We ran DFT (PBEsol) on GdYH2O4 [Pm, No. 6] and found that its largest spin moment on one atom is 6.782 μB.
When cuprite-type silver oxide is calculated with DFT (PBEsol), the lowest optical phonon at the zone centre (negative if imaginary) is 43.69 cm⁻¹.
When K3Li2Be6F17 [R3, No. 146] (orbitals: Be F K Li) is calculated with r2SCAN+rVV10, the exfoliation energy is 11.0 meV/Å², the share of Be s at the top of a free layer's filled states is 0.0 %, the share of Be p at the top of a free layer's filled states is 1 %, the share of F s at the top of a free layer's filled states is 0.0 %, the share of F p at the top of a free layer's filled states is 99 % and the share of K s at the top of a free layer's filled states is 0.0 %.
We ran DFT (PBE) on Tb2Au2Sn [P4/mbm, No. 127] and found that its density is 11.49 g/cm³, its energy above competing phases is 21 meV/atom and its states at Fermi level is 0.44 per eV per atom.
We ran DFT (r2SCAN) on CoNiSi4 [P4/mmm] and found that its density is 5.04 g/cm³, its cohesive energy is 5.10 eV/atom and its states at Fermi level is 0.17 per eV per atom.
When Li3AlP2 [Ibam, No. 72] is calculated with G₀W₀@r2SCAN, the calculated excess of the least direct gap over the band gap by G0W0, before the exciton is 0.26 eV.
When In3AsSb2 [Imm2, No. 44] is calculated with DFT (PBE), the lowest optical phonon at the zone centre (negative if imaginary) is 40.04 cm⁻¹.
When beryllium telluride [F-43m, No. 216] (at 4 GPa) is calculated with DFT (PBEsol), the calculated smallest direct gap is 3.544 eV. When BeTe (F-43m) at ambient pressure is measured, the smallest direct gap is 4.1 eV (298 K).
We ran DFT (r2SCAN) on TbPd3Au4 [P4_222, No. 93] and found that its formation energy is -0.46 eV/atom.
We ran DFT (r2SCAN) on LaZnIn [P6_3/mmc, No. 194] and found that its volume is 26.1 Å³/atom.
When LiLuSe2 [P3m1, No. 156] is calculated with DFT (r2SCAN), the density is 5.83 g/cm³, the energy above competing phases is 24 meV/atom and the cohesive energy is 4.62 eV/atom.
When CuTe2Br [P21/c] is calculated with derived from a calculation of effective masses (r2SCAN on HSE06+D3's structure, without spin-orbit coupling), the mean hole mass within the layers in r2SCAN is 1.47 mₑ.
When wurtzite GaN [P63mc] is calculated with DFT (PBEsol), the volume is 11.4 Å³/atom. Experimentally, GaN (P63mc) has a volume of 11.52 Å³/atom (diffraction).
We ran DFT (LDA) on AlBN2 [Pm, No. 6] (+1.8% shear deformation between [010] and [100]) and found that its energy relative to the unstrained cell is 0.307 meV/atom and its shear stress is 0.596 GPa.
We ran DFT (r2SCAN) on ZrB6 [Pm-3m, No. 221] and found that its volume is 9.4 Å³/atom.
We ran DFT (PBEsol) on NaCl-type barium selenide (uniaxial strain ∥ [110]: -1.5%, transverse dimensions constant) and found that its hole mass (harmonic mean over directions) is 0.517 m_e, its energy relative to the unstrained cell is 1.954 meV/atom and its uniaxial stress, positive in tension is -1.078 GPa.
We ran r2SCAN+rVV10 on RbB2F7 [P1, No. 1] and found that its static dielectric constant is 4.6.
We ran DFT (r2SCAN) on rubidium peroxide [P-62m, No. 189] and found that its magnetic moment is 0.00 μB/atom.
We ran BLYP+D3(BJ) on alpha-lithium antimonide and found that its hole mass (harmonic mean over directions) is 0.508 m_e.
When cubic boron nitride ((110)-plane biaxial strain: -3%) is calculated with DFT (PBEsol), the lowest optical phonon at the zone centre (negative if imaginary) is 1064 cm⁻¹, the mean lattice thermal conductivity at 300 K is 1092 W/(m K) and the mean lattice thermal conductivity at 300 K with a single isotope of each element is 2204 W/(m K). Measurements on unstrained BN (cubic, F-43m) find a thermal conductivity of 6 W/(cm K) (polycrystal).
When YAu2 [I4/mmm, No. 139] is calculated with PET-OMAD-S (machine-learned potential) (remark: without LO-TO splitting), the highest zone-center phonon is 174 cm-1.
We ran r2SCAN+U on WMoF6 [P4/mmm] and found that its lead of parallel spins over the best other order is -103 meV per magnetic atom.
We ran rev-vdW-DF2 on 1T-TaSe2 [P-3m1] (under -2.25% of biaxial strain in the (0001) plane) and found that its density of states within about 0.4 eV of the Fermi level is 0.455 states/eV per atom.
When WSiC2 [P6_3mc, No. 186] is calculated with PET-OMAD-S (machine-learned potential), the lowest optical phonon at the zone centre (negative if imaginary) is 47.27 cm⁻¹.